Calculated properties

r²SCAN predicts that hexagonal AlNiZr [P-62m] has an rms electron velocity at the Fermi level of 3.94 10⁵ m/s and an ωp,max/ωp,min of 4.16. r2SCAN+U gives monoclinic CdFe2O5Sr [Cc] a theoretical minimum direct energy gap of 2.44 eV. r²SCAN predicts that rhombohedral Eu2IN [R-3m] has a mass per unit volume of 7.44 g/cc, a cohesive energy of 3.99 eV/atom and a DOS(EF) of 0.53 per eV per atom. r²SCAN predicts that hexagonal AlNi2Zr [P63/mmc] (nonmagnetic calculation) has a mass per unit volume of 6.76 g/cc, a cohesive energy of 5.29 eV/atom and a DOS(EF) of 0.72 per eV per atom. self-consistent phonons (a learned potential corrected by PBEsol, on DFT's structure as the potential relaxed it when warm) gives cubic F6NaNiRb [F-43m] (temperature: 300) a static ω_min in the superlattice (300 K, SCPH, PBEsol-corrected MLIP) of -46 cm-1, a static ω_min of the cell-doubling modes (SCPH, 300 K, PBEsol-corrected potential) of -41 cm-1, a static SCPH frequency of the lowest Γ-point optical mode at 300 K with a PBEsol-corrected potential of 7 cm-1, a static frequency of the lowest zone-center optical phonon, if polar, at 300 K (SCPH, PBEsol-corrected potential) of 7 cm-1, a SCPH anharmonicity score at 300 K for the structure relaxed by a PBEsol-corrected machine-learned interatomic potential of 0.35 and a volume per atom at 300 K (SCPH, PBEsol-corrected ML potential) of 15.58 Å³ per atom. r²SCAN gives YCu2Be2Al [Cmmm] a ρ(300 K) for 8 nm × 8 nm wire from r2SCAN of 20.7 uOhm cm. r²SCAN predicts that orthorhombic BCaRh2Si [Cmcm] has a magnetic moment of 0.00 Bohr magnetons per atom. r²SCAN predicts that monoclinic BiMgMn [P21/m] has a formation energy from the elements of -0.12 eV/atom. When KI (rocksalt, Fm-3m) is measured, the band gap is 6.0 eV. HSE06 predicts that cubic KI (potassium iodide) [Pm-3m] has a theoretical band gap Eg of 4.41 eV. PBE predicts that La3ThN4 [Pm-3m] has a magnetic moment of 0.00 Bohr magnetons per atom. the Bethe-Salpeter equation (on r2SCAN's bands) predicts that cubic Na16O7Pd [Fm-3m] (gap: G0W0) has a BSE-calculated electron–hole binding energy of the lowest-lying spin-singlet exciton of 0.610 eV, a total oscillator strength of the first bright excitonic transition of 3.24 per nm³, a first bright exciton's oscillator strength in its most strongly absorbed polarisation of 3.2 per nm³ and a singlet–triplet energy gap ΔEST of 573.5 meV. Experimentally, LuTaO4 (phase not stated) has a density of 9.75 g/cm³. r²SCAN gives monoclinic LuTaO4 (lutetium orthotantalate) [P21] a mass per unit volume of 10.04 g/cc and a cohesive energy of 7.41 eV/atom. PBEsol gives yuanjiangite (AuSn) (+1.6% biaxial strain parallel to (11-20), zero out-of-plane strain) a mean nearest-neighbour (NN) spacing of 2.849 Å, a smallest first-neighbour distance of gold of 2.811 Å and a maximum first-shell bond length around gold of 2.892 Å. r²SCAN predicts that Rh6Be2Al5 [R-3m] has a formation energy from the elements of -0.92 eV/atom. r²SCAN gives Eu2BeH6 [C2] a largest atomic magnetic moment of 6.60 μB, a μ0M of 1.45 T, an abs(P(EF)) of 94 % and an energetic preference for ferromagnetism over the lowest-lying alternative ordering of 8 meV per magnetic atom. optB86b-vdW predicts that tetragonal GeLaPRu2 [I4mm] has a formation energy from the elements of -0.89 eV/atom. PET-MAD-S 1.6 (machine-learned potential) predicts that trigonal AlRuTi2 [P3m1] has a Hill-averaged shear modulus GH of 52.23 GPa, a VRH-averaged elastic modulus E of 137.5 GPa, an elastic tensor component C11 of 196.2 GPa, an elastic tensor component C12 of 91.39 GPa, an elastic tensor component C13 of 73.32 GPa and an elastic tensor component C33 of 258.7 GPa. Experimentally, Ti (P63/mmc) has a volume of 17.66 Å³/atom (diffraction). PBE gives cubic Ti (titanium) [Fm-3m] a V/N of 17.4 Å³ per atom. r²SCAN gives cubic Al2MgPd [Fm-3m] a formation energy from the elements of -0.31 eV/atom. PBE gives cubic BaBiNaO6Ti [F-43m] (uniaxially strained by +1% along [001]) a strain-induced change in total energy of 0.871 meV/atom and a σ_uniaxial (tensile > 0) of 2.177 GPa. r²SCAN gives hexagonal AsNbRu [P63mc] a V/N of 16.2 Å³ per atom. r2SCAN+D4 gives rhombohedral AlAuS2 [R-3m] a theoretical band gap Eg of 1.97 eV. PET-OMAD, harmonic (on a structure that the potential relaxed and DFT didn't) predicts that tetragonal As4BeSn2Zn [I-4] has a MLIP-predicted lowest ω_opt(Γ) (< 0 if imaginary) of 66 cm-1, a highest zone-centre mode wavenumber from an ML force field neglecting LO/TO splitting of 509 cm-1, a MLIP-predicted frequency of the softest cell-doubling mode (negative for an unstable mode) of 46 cm-1, a largest imaginary phonon frequency from a machine-learning potential (given as negative, 0 if none) of 0 cm-1, a maximum phonon frequency (machine-learning potential) of 514 cm-1 and a mean phonon frequency ⟨ω⟩ (MLIP) of 192 cm-1. PBEsol predicts that cubic SrS (strontium monosulfide) [Fm-3m] (in the CaS lattice) has a mean nearest-neighbour (NN) spacing of 2.821 Å and a mean distance d_avg of the 6 nearest atoms from the Sr site of 2.821 Å. Experimentally, unstrained YB2 (P6/mmm) has a resistivity of 39 μΩ cm (300 K). r²SCAN gives AlB2-type yttrium diboride [P6/mmm] ((10-10)-plane biaxial strain: +1.5%) a ρ(300 K) of 15.8 uOhm cm. r2SCAN+D4 gives orthorhombic As3PSi2Zn2 [Fmm2] a theoretical band gap Eg of 0.54 eV. PET-OMat-S (machine-learned potential) predicts that tetragonal CrMoO6Sr2 [P4/mmm] (remark: not the ground state) has a Hill-averaged shear modulus GH of 87.89 GPa, a VRH-averaged elastic modulus E of 221.0 GPa, an elastic tensor component C11 of 290.7 GPa, an elastic tensor component C12 of 72.10 GPa, an elastic tensor component C13 of 88.33 GPa and an elastic tensor component C33 of 288.5 GPa. r2SCAN+rVV10 predicts that monoclinic As5Ge5KP2 [P21/c] has a frequency of the lowest-lying optic mode at the zone centre of 6 cm-1 and a max. Gamma-point phonon frequency (incl. LO/TO splitting) of 370 cm-1. r²SCAN gives monoclinic Br2IInSn [Cm] a mass per unit volume of 3.94 g/cc, an energy above the lowest-energy combination of other phases of 61 meV/atom and a cohesive energy of 2.58 eV/atom. r2SCAN+rVV10 predicts that trigonal Cl6Ra2Sr [P-3m1] has a magnetic moment of 0.00 Bohr magnetons per atom. PBEsol gives w-boron nitride (at p = 4 GPa) a relative volume variation of -1.010 %. r2SCAN+D3(BJ) gives trigonal HgS3Zn2 [P3m1] a theoretical band gap Eg of 1.16 eV.